First-principles data

compound, space group, case, method, result, experiment
pyrite-type palladium diselenide, -, "Ta(Pd) defect, 1 in 8", r²SCAN, cell length a 6.236 Å; avg. dopant–NN distance (6 neighbors) 2.558 Å; relative variation of the volume per atom -0.035 %, -
ZrGe (zirconium monogermanide), "Cmcm, #63", -, r²SCAN, cell length a 3.829 Å; b-axis length 10.14 Å; c-axis lattice parameter 3.868 Å; density ρ 7.247 g cm⁻³; average nearest-neighbor distance 2.684 Å; shortest nearest-neighbor distance 2.633 Å, -
Al2In2PAs3, "Cmmm, #65", -, r²SCAN, cell length a 7.765 Å; b-axis length 10.85 Å; c-axis lattice parameter 3.846 Å; density ρ 5.526 g cm⁻³; average nearest-neighbor distance 2.696 Å, -
Mg3Y3Ir2Zn intermetallic, "P31m, #157", "La(Y) defect, 1 in 9", r²SCAN, cell length a 7.369 Å; c-axis lattice parameter 4.057 Å; avg. dopant–NN distance (11 neighbors) 3.213 Å; relative variation of the volume per atom 1.116 %, -
magnesium mercury zinc telluride (MgHg3ZnTe5), "R3m, #160", at 4.5 GPa, r²SCAN, cell length a 4.424 Å; c-axis lattice parameter 54.64 Å; density ρ 7.151 g cm⁻³; average nearest-neighbor distance 2.698 Å; d_min(Zn–first shell) 2.599 Å; longest Zn–neighbour distance in the first coordination sphere 2.652 Å, -
periclase (magnesia), -, "Re(Mg) defect, 1 in 27", r²SCAN, cell length a 4.214 Å; avg. dopant–NN distance (6 neighbors) 2.185 Å; relative variation of the volume per atom 0.679 %, -
CoP3 (cobalt triphosphide), "Im-3, #204", -, AM05, cell length a 7.627 Å, a = 7.707 Å
TiIr4Zn2Ga, P4/mmm, "Nb substituting for Ti, 1 in 4", r²SCAN, cell length a 4.273 Å; c-axis lattice parameter 6.103 Å; avg. dopant–NN distance (8 neighbors) 2.656 Å; relative variation of the volume per atom 0.773 %, -
HfVBr6, P-31m, spins parallel, rev-vdW-DF2, cell length a 6.587 Å; c-axis lattice parameter 6.315 Å; density ρ 4.961 g cm⁻³; average nearest-neighbor distance 2.609 Å, -
Pd9Ni2Au intermetallic, "P4/mmm, #123", at 3 GPa, PBEsol, cell length a 3.826 Å; c-axis lattice parameter 11.42 Å; density ρ 12.64 g cm⁻³; average nearest-neighbor distance 2.665 Å; d_min(Pd–first shell) 2.655 Å; longest Pd–neighbour distance in the first coordination sphere 2.782 Å, -
Y2HfN3, P-3m1, -, r²SCAN, cell length a 3.345 Å; c-axis lattice parameter 8.307 Å; density ρ 8.215 g cm⁻³; average nearest-neighbor distance 2.337 Å, -
Ba3SrAg intermetallic, "Pm-3m, #221", "Pd(Ag) defect, 25% Pd", r²SCAN, cell length a 6.555 Å; avg. dopant–NN distance (6 neighbors) 3.180 Å; relative variation of the volume per atom -2.238 %, -